DFT results

Compound & Space group & System & Theory & Remark & Result \\
\hline
tetragonal HfO₂(001) on rhombohedral IrF₃(101̄4) & - & - & r2SCAN+rVV10 & - & interfacial work of separation 2.50 J m-2; shortest distance across the interface 2.00 Å; interface dipole barrier -0.84 eV \\
Mg2InAsN4 & Pmn21 & (010) surface & r²SCAN & - & surface ionization potential (IP) 4.8 eV \\
Sn₇S₂Se₂Te₃ & R3̄m & - & SG4 & - & atomic volume 27 A^3/atom \\
La₂MgSnO₆ & R3̄ & - & PBEsol ΔSCF, scaled to measurement & - & estimated energy of the first Ce³⁺ 4f–5d absorption band 4.22 eV \\
Ag3NbTe4 & P-43m & at 300 K & r2SCAN+rVV10 & - & median heat-carrier MFP 96 nm; median velocity of the phonons responsible for heat conduction 1.1 km s⁻¹; median phonon scattering time for heat-carrying modes 72 ps \\
Mn₄AuGaC₂ & P6̄m2 & - & r²SCAN & - & average atomic basin volume of manganese from Bader analysis 9.7 Å³; average atomic basin volume of gold from Bader analysis 19.8 Å³; average atomic basin volume of gallium from Bader analysis 16.6 Å³; average atomic basin volume of carbon from Bader analysis 9.7 Å³ \\
Ba₉Sc₂Si₆O₂₄ & R3̄ & - & r²SCAN & - & optical dielectric constant 3.35; lattice contribution to the permittivity ε_latt 11.8; refraction index 1.83; birefringence Δn 0.012; reflectivity below the band gap 0.086; electronic contribution to the polarizability 64.9 Å³ per formula unit \\
MgYGe(0 0 1) surface & I4/mmm & 15.1 Å thin film & PBEsol & - & workfunction 3.0 eV \\
Fe₅Ni₇(3 1 2) surface & C2/m & top layer Fe₅Ni₇, then Fe₅Ni₇ & r²SCAN & - & half the trace of the surface stress tensor (tensile positive) 2.6 N/m \\
OsOCl₂ & Immm & - & rVV10 & - & lowest Γ-point phonon frequency excluding acoustic modes (imaginary reported as negative) 135.9 cm⁻¹ \\
gillespite (BaFeSi₄O₁₀) & - & - & HSE06+D3 & D3 may have made this false & theoretical energy gap 4.4 eV \\
TaPt & Pmma & - & r2SCAN+rVV10 & - & atomic volume 16 A^3/atom \\
Sc₃MgCo₂ & P4/mmm & - & r²SCAN & - & C_abs/V of a small sphere in water (400–700 nm) 16 μm²/μm³; C_abs/V of a small sphere in water (700–1350 nm) 6.7 μm²/μm³ \\
C₁₀H₁₁NOS & P1̄ & - & r2SCAN+rVV10 & - & average electron effective mass 3.30 m₀ \\
Ni₂MoO₅ & Ama2 & - & r2SCAN+U & - & volumetric mass density 5.25 g cm⁻³; energy relative to the most stable decomposition products 138 meV atom⁻¹ \\
Mn₂RuGaN & P4/mmm & - & PBEsol & - & unit-cell edge length a 3.723 Å; cell length c 4.024 Å; volumetric mass density 8.770 g cm⁻³; mean nearest-neighbour distance 2.046 Å \\
Hf₃Sb & Pm3̄n & lattice fixed to that of Ti₃Sb & PBEsol & - & lowest Γ-point phonon frequency excluding acoustic modes (imaginary reported as negative) 102.8 cm⁻¹ \\
TaCoPd2 & Amm2 & - & r²SCAN & - & N(EF) including spin-orbit coupling 0.51 per eV per atom \\
C₁₄H₁₆Cl₂N₂O₆ & P1̄ & pressure: 0.5 GPa & rVV10 & doubtful & direction-averaged hole mass mh (harmonic mean) 5.332 m₀ \\
Sr2InAl3 & Cm & (001) surface & r²SCAN & on the SrAl side of (001), N next to Sr, H to Al and Sr & kinetic barrier to dissociation of surface-bound NH₃ with the r2SCAN meta-GGA 0.88 eV; r2SCAN E_act for surface dissociation of NH₃ (gas-phase initial state) 0.13 eV; r2SCAN transition-state energy for NH₃ dissociation 0.128 eV \\
orthorhombic BaH₂(001) on tetragonal AgInS₂(101) & - & - & r2SCAN+rVV10 & - & interfacial work of separation 0.98 J m-2; shortest distance across the interface 1.76 Å; interface dipole barrier -2.32 eV \\
orthorhombic ZnSiN₂ & - & N-site vacancy (VN) & the study of a defect in DD-RSH-CAM (with r2SCAN+rVV10's lattice and size correction) & - & DD-RSH-CAM acceptor ionisation energy of the defect, measured from the valence band edge 4.57 eV \\
Ba2Zn6Ge3 & P-62m & - & r²SCAN & - & (ρλ)_max (worst transport axis) 78.4 ×10⁻¹⁶ Ω m² \\
Pd₃S₂ & R32 & - & r²SCAN & - & electrical resistivity due to phonon scattering at 300 K in the direction of highest conductivity (r²SCAN plus any spin-orbit coupling correction) 31.87 μΩ-cm \\